cubic indium phosphide (F-43m), complex of Mg substituting for In and C substituting for P (Mg(In)–C(P))
functional: HSE06
double acceptor level (−/2−) above Ev: 0.45 eV
double acceptor level (−/2−) below Ec: 0.91 eV

UTm6O12 (R-3), for T = 600 K
functional: r2SCAN
cubic force at classical thermal amplitudes (% of harmonic): 19
percent 4-phonon contribution to τ⁻¹ of heat-carrying phonons: 22
tunnelling contribution as a percentage of thermal conductivity: 24

BeCd3Te4 (P-43m), Cd self-interstitial (Cd(i)), Δμ at the growth limit of lowest defect ΔHf
functional: r²SCAN+rVV10 with HSE06 band edges
E_form (EF at midgap): 1.92 eV

SrCr(PO4)2 (P-1)
functional: r²SCAN+U
Curie temp.: 4.7 K
magnetic ordering temperature in the mean-field approximation: 25 K
Curie–Weiss θ: 25 K
width of the magnon spectrum: 13 meV
stiffness constant D in the magnon dispersion E = Dq²: 5.2 meV Å²
micromagnetic exchange constant: 0.03 pJ/m

C12H16Cl2CuN4O8 (P-1)
functional: r²SCAN+rVV10
magnetic moment on the copper atom: 0.64 Bohr magnetons

Cu4NiTa (F-43m)
functional: r²SCAN+rVV10
average volume per atom: 12.1 Å^3/atom

SrSi7P10 (P1)
functional: optB88-vdW
formation energy from the elements: -0.30 eV per atom

Au2Pd8Y(112) surface (C2/m)
functional: r2SCAN
specific surface energy: 1.35 J/m^2

CdBeSi2As4(100) surface (I-4), top layer 2 As, then BeCdSi2
functional: r2SCAN
ESS − EV (filled surface states): 0.12 eV
mean in-plane tensile surface stress: 1.3 N/m

Sn4Ir4Ba3 (I-43m)
functional: r2SCAN
temperature coefficient of resistivity at 300 K: 0.35 % per K
specific electrical resistance at 77 K: 16 micro-ohm cm
lowest 8 nm nanowire resistivity among the three axes at 300 K: 120 micro-ohm cm
current-weighted average electron MFP ⟨ℓ⟩ at 300 K: 4.2 nm
Drude lifetime τD at T = 300 K: 9.5 fs
electronic heat conductivity λe at 300 K by the Wiedemann–Franz–Lorenz law: 9.2 W/(m K)

Ga4AuCu3Ca2 (P-4m2)
functional: r2SCAN
reflectance at 450 nm: 68 %
reflectance at 550 nm: 74 %
reflectance at 633 nm: 76 %
reflectance at 650 nm: 76 %

Ga2ZnBa3 (Cmmm)
functional: r2SCAN
bare conduction-electron plasma energy Ep: 4.02 eV
minimum unscreened plasma energy over polarizations: 3.46 eV
first (lowest) plasmon energy: 8.87 eV
LSPR quality factor −ε′/ε″ (λ = 633 nm): 0.75
opaque-surface solar absorptance α_sol: 33 %
luminous transmittance T_lum for a 10 nm thin film: 35 %

SrCu2AlS4 (I-42m)
functional: r2SCAN
principal EFG component Vzz at the S site: -7.68 ×10²¹ V/m²
S quadrupolar asymmetry parameter ηQ: 0.67
absolute value of the nuclear quadrupole coupling constant of sulfur: 12.9 MHz
max. NQR freq. (S): 6.91 MHz

Ti2CuAs3 (P-4m2)
functional: HSE06
formation energy from the elements: -0.63 eV per atom

C6H16O4P2 (P-1), at 2 GPa
functional: r²SCAN+D3(BJ)
average volume per atom: 7.8 Å^3/atom
expt.: C6H16O4P2 (P-1) at ambient pressure: volume 9.21 Å³/atom (294 K, diffraction)

C7H11Cl4N2Sb (C2/c)
functional: r²SCAN+rVV10
average Bader charge of N: -1.32 e
average Bader charge of H: 0.12 e
average Bader charge of Sb: 1.69 e
average Bader charge of C: 0.31 e
average Bader charge of Cl: -0.63 e